Simulation summary

[PBE+U] FeEr2BaO5 (I4/mcm): mean atomic volume = 13.8 A^3/atom
[r2SCAN+rVV10] TaI3F6 (P1): mean atomic volume = 24.0 A^3/atom
[r2SCAN+rVV10] GeP4Br4 (F-43m): mean atomic volume = 34.6 A^3/atom
[r2SCAN+U+rVV10] MnRuCl6 (R3): mean atomic volume = 23.3 A^3/atom
[DFT (PBE)] PuSc2B2 (P-6m2): mean atomic volume = 15.7 A^3/atom
[optB88-vdW] Y4AsPS3 (P-6m2): mean atomic volume = 25.0 A^3/atom
[LAK] Al2InAs3 (P3m1): mean atomic volume = 25.6 A^3/atom
[DFT (PBEsol)] sphalerite zinc selenide, biaxial ε_∥ = +0.8%, (001) plane: mean atomic volume = 22.5 A^3/atom [measured: unstrained ZnSe (F-43m): volume = 22.76 Å³/atom (diffraction)]
[DFT (PBEsol)] Cd5Ga3 (Pmmm), +3% biaxial strain in the (010) plane: mean atomic volume = 20.7 A^3/atom
[r2SCAN meta-GGA] thorium oxyselenide (P4/nmm): mean atomic volume = 19.2 A^3/atom [measured: volume = 19.10 Å³/atom (diffraction)]
[r2SCAN+rVV10] InTlAc2 (Pm-3m): mean atomic volume = 34.2 A^3/atom
[r2SCAN meta-GGA] AlLa2O3N (I4mm): mean atomic volume = 13.0 A^3/atom
[r2SCAN+rVV10] Be4Si2O7(OH)2 (Cmc21): mean atomic volume = 8.8 A^3/atom [measured: volume = 8.94 Å³/atom (diffraction)]
[DFT (PBE)] 1T-lithium titanium disulfide, biaxial ε_∥ = -0.8%, (11-20) plane: mean atomic volume = 15.8 A^3/atom [measured: unstrained LiTiS2 (P-3m1): volume = 16.03 Å³/atom (diffraction)]
[PET-MAD-S 1.6 (machine-learned potential)] cubic boron arsenide (F-43m), -1.5% [110] uniaxial strain: mean atomic volume = 13.5 A^3/atom [measured: unstrained BAs (F-43m): volume = 13.63 Å³/atom (diffraction)]
[rev-vdW-DF2] AlCu (P63/mmc): mean atomic volume = 13.5 A^3/atom [measured: AlCu (C2/m): volume = 14.03 Å³/atom (diffraction)]
[PET-OMAD-S (machine-learned potential)] CsCl-type rhodium aluminide, -1% [111] uniaxial strain: mean atomic volume = 13.0 A^3/atom
[r2SCAN meta-GGA] BiAcO2Se (Amm2): mean atomic volume = 21.8 A^3/atom
[DFT (PBE)] Dy3Mg13 (Im-3m): mean atomic volume = 24.9 A^3/atom
[r2SCAN meta-GGA] B2 TiOs (Pm-3m): mean atomic volume = 14.6 A^3/atom [measured: volume = 14.61 Å³/atom (diffraction)]
[r2SCAN+D3(BJ)-ATM] La4N2Te3 (Pnnm): mean atomic volume = 29.9 A^3/atom
[PET-OMat-S (machine-learned potential)] zinc silicon nitride (R-3m), biaxial ε_∥ = +1%, (11-20) plane: mean atomic volume = 8.9 A^3/atom
[r2SCAN meta-GGA] Ca7Mg5Te4O24 (R3): mean atomic volume = 11.6 A^3/atom
[r2SCAN meta-GGA] Al2IrZr3Hf3 (P-62m): mean atomic volume = 20.5 A^3/atom
[PET-OMAD-S (machine-learned potential)] chalcopyrite silver gallium telluride: mean atomic volume = 30.0 A^3/atom [measured: volume = 29.51 Å³/atom (diffraction)]
[HSE06+D3] Ca2Si (P-3m1): mean atomic volume = 27.1 A^3/atom
[DFT (PBE)] MgLaIO6 (P312): mean atomic volume = 13.9 A^3/atom
[r2SCAN meta-GGA] ScPt2Al (Pnma): mean atomic volume = 15.9 A^3/atom
[PET-OMat-S (machine-learned potential)] TiSi2C3 (P3m1): mean atomic volume = 11.4 A^3/atom
[r2SCAN meta-GGA] S2I2 (C2): mean atomic volume = 41.8 A^3/atom
[r2SCAN meta-GGA] TlPd2Sb (P-6m2): mean atomic volume = 20.9 A^3/atom
[DFT (PBEsol)] ordered RbMg0.5Zn0.5Br3 (P4/m): mean atomic volume = 28.7 A^3/atom